Simulation summary

r²SCAN predicts that Eu-151 Moessbauer spectrometry of tetragonal EuB2Se4 [No. 97] has a europium isomer shift referenced to EuF3 of -13.4 mm/s, a quadrupolar coupling constant at the Eu nucleus of 7.51 mm/s, a principal EFG component V_zz at the Eu site of 5.98 ×10²¹ V/m² and an asymmetry parameter η of the Eu EFG tensor of 0.00. r2SCAN + spin-orbit coupling gives hexagonal Nb2FeNi3 [No. 194] a net spin magnetization of 0.61 T. PBEsol+SOC gives tetragonal MgFePd6 [No. 123] (-2% biaxial strain in the (001) plane) a DOS near E_F (about ±0.2 eV) of 0.891 states/eV per atom, a largest single-site spin moment (m_max) of 3.154 Bohr magnetons and a magnitude of the largest atomic orbital magnetic moment of 0.058 Bohr magnetons. HSE gives the half-Heusler TiCoAs (1 1 1) surface (top layer Ti, then Co, from the bulk band edges) a surface ionization energy of 4.49 eV. r2SCAN+rVV10 gives orthorhombic CdIn2P2Te [No. 44] a ΔH_f of -0.37 eV/atom. r2SCAN+rVV10 predicts that orthorhombic SmBr3 [No. 63] has a percentage change in lattice constant a for a volume change of 1% of 0.08, a per cent change in b-axis length for a unit-cell volume change of 1 per cent of 0.73 and a percentage change in lattice constant c for a volume change of 1% of 0.19. r2SCAN+U predicts that Ca2CrTiO6 [P21/c] has a bulk modulus K of 193 GPa. r²SCAN predicts that a neutral P vacancy in AgSn2(PO4)3 [R-3c] (P-rich) has an energy of formation of 12.96 eV. r²SCAN predicts that nitrogen on the oxygen site (N_{O}) (site 2 of 2) in rhombohedral V3MoO6 [No. 146] (1 in 24) (remark: doubtful) has a unit-cell parameter a of 4.960 Å, a unit-cell edge length c of 14.35 Å, an average distance from the dopant site to its 4 nearest neighbors of 1.975 Å and a ΔV_atom/V_atom of -0.246 %. r2SCAN+U gives rhombohedral RaNi3V2O8(OH)2 [No. 166] an E_above_hull of 0.0 meV atom⁻¹, a mass density of 5.22 g cm⁻³ and a formation energy with SOC of -2.005 eV/atom. HSE predicts that the tetragonal Ti4VPd3 (1 1 0) surface [No. 123] (8.1 Å film) has a WF of 4.14 eV. HSE predicts that monoclinic CaB2O4 [No. 4] has a calculated bandgap of 8.33 eV. r²SCAN predicts that tetragonal Ru2VIn [No. 123] has a bulk modulus K of 217 GPa. HSE gives hexagonal LiBaSb [No. 194] a volume per atom of 31.8 Å^3/atom. Measurements on it find a volume of 31.22 Å³/atom (293 K, diffraction). PET-OMat-S+D3(BJ) (machine-learned potential) gives a neutral hafnium interstitial (Hf_{i}) in trigonal Hf2Sn2S3Se5 [No. 156] (36-atom cell, from the pure elements) an energy of formation of -2.67 eV. r²SCAN gives orthorhombic K6OSe2 [No. 64] a ΔH_f of -1.22 eV/atom. r²SCAN predicts that hexagonal YMg2Al6 [No. 191] has an unscreened Drude plasma energy of 6.17 eV, a lowest unscreened intraband plasma energy over electric-field directions of 5.94 eV, a lowest plasmon excitation energy of 14.41 eV, a localised surface plasmon Q factor (−ε_1/ε_2) for 633 nm light of 0.36, an absorptance averaged over the solar spectrum in the opaque limit of 27 % and a visible transmittance T_vis at a film thickness of 10 nm of 12 %. HSE predicts that orthorhombic Ce2HfTaN5 [No. 36] has a magnitude of the largest Ce magnetic moment within atomic spheres of 0.91 Bohr magnetons. r²SCAN gives tetragonal ordered In0.25Ga0.5Al0.25 [No. 123] a worst-axis resistivity scaling figure of merit ρ_0 × λ of 6.89 ×10⁻¹⁶ Ω m². HSE predicts that mobile holes (h⁺) in rhombohedral NaTbS2 [No. 166] has a peak τ-scaled power factor σS²/τ at 300 K of 20 ×10¹⁰ W/(m K² s), a peak τ-scaled power factor σS²/τ at 600 K of 47 ×10¹⁰ W/(m K² s) and a peak τ-scaled power factor σS²/τ at 900 K of 72 ×10¹⁰ W/(m K² s). r2SCAN+rVV10 predicts that orthorhombic CsHoHgTe3 [No. 63] has an effective mass of electrons along the crystallographic a axis of 0.21 mₑ, an electron effective mass m_e* along the c direction of 0.43 mₑ and an electron effective mass along the b axis of 0.96 mₑ. r2SCAN+rVV10 gives CaMgBi2 [P4/nmm] a reflectance (λ = 450 nm) of 48 %, a reflectance (λ = 550 nm) of 39 %, a reflectance (λ = 633 nm) of 31 % and a reflectance (λ = 650 nm) of 30 %. r2SCAN + spin-orbit coupling gives holes in SrAlSi5O2N7 [P1] a thermoelectric power (TEP) at 900 K with doping of 1e+18 per cubic centimetre of 740 μV/K, a thermoelectric power (TEP) at 900 K with doping of 1e+19 per cubic centimetre of 542 μV/K, a thermoelectric power (TEP) at 900 K with doping of 1e+20 per cubic centimetre of 345 μV/K and a thermoelectric power (TEP) at 900 K with doping of 1e+21 per cubic centimetre of 155 μV/K. rev-vdW-DF2 predicts that zinc-blende ZnSe [No. 216] has an isotropic shear modulus of 27.1 GPa, a Young's modulus of a randomly oriented polycrystal of 70.7 GPa, a Poisson's ratio (polycrystalline average) of 0.303, a c11 of 81.9 GPa, a c12 of 48.5 GPa and a c13 of 48.5 GPa. In experiments on it, the shear modulus is 29.1 GPa, the Young's modulus is 75.4 GPa (polycrystal, ultrasonic pulse-echo overlap), the Poisson's ratio is 0.28 (sphalerite, CVD material), the C11 is 81 GPa (298 K) and the C12 is 48.81 GPa (cubic, single crystal, 298 K, constant E). DFT-LDA predicts that orthorhombic Ge5Si2C [No. 35] has a softest optical mode frequency at q = 0 (negative if unstable) of 90.13 cm^-1. r²SCAN predicts that monoclinic SrCa3IrO6 [No. 5] has an average phonon frequency of 297 cm^-1, a Debye temperature θ_D from the average phonon frequency of 571 K, a maximum phonon gap width Δω_max of 0 cm^-1, a zero-point energy (ZPE) of 55.3 meV atom⁻¹ and a c_V(298 K) of 0.457 J/(g K). r2SCAN+U+rVV10 gives monoclinic CsYCoBr6 [No. 5] a conduction-band effective mass of 36.00 mₑ. r2SCAN+U predicts that trigonal LaCrUO6 [No. 163] has an E_above_hull of 29 meV atom⁻¹ and a mass density of 6.72 g cm⁻³. r2SCAN+rVV10 gives monoclinic C2H3K2O5P [No. 14] (at 300 K) a third-order anharmonic force in classically sampled thermal configurations as a percent of the harmonic force of 15. r2SCAN+U predicts that monoclinic CoFeF4 [No. 14] has a n(Co 3d) per atom summed over filled states of 7.1, a VBM-referenced center of mass of the occupied Co 3d partial DOS of -3.32 eV, a n(Fe 3d) per atom summed over filled states of 6.1, a VBM-referenced center of mass of the occupied Fe 3d partial DOS of -3.19 eV, a n(F 2p) per atom summed over filled states of 5.7 and a VBM-referenced center of mass of the occupied F 2p partial DOS of -5.40 eV. r²SCAN predicts that RuGa2 [Fddd] has a calculated bandgap of 0.27 eV. When it is measured, the band gap is 0.42 eV. r²SCAN predicts that the 6H-perovskite Ba3ZnRu2O9 (10-10) surface (top layer a half layer of Ba2Zn2, then O) has a local moment on the ruthenium atoms nearest the surface of 1.39 Bohr magnetons.